According to r²SCAN, chalcopyrite CGSe [I-42d, No. 122] (+0.8% uniaxial strain along [100]) has a mean atomic volume of 21.9 Å3/atom. Experiment gives unstrained CuGaSe2 (I-42d) a volume of 21.76 Å³/atom (293 K, diffraction).
At the r²SCAN level, C2Fe17Y2 [C2/m, No. 12] shows a partial DOS of Y 4d states at E_F per eV and Y atom of 0.43, a partial DOS of Fe 3d states at E_F per eV and Fe atom of 0.37 and a partial DOS of C 2p states at E_F per eV and C atom of 0.58.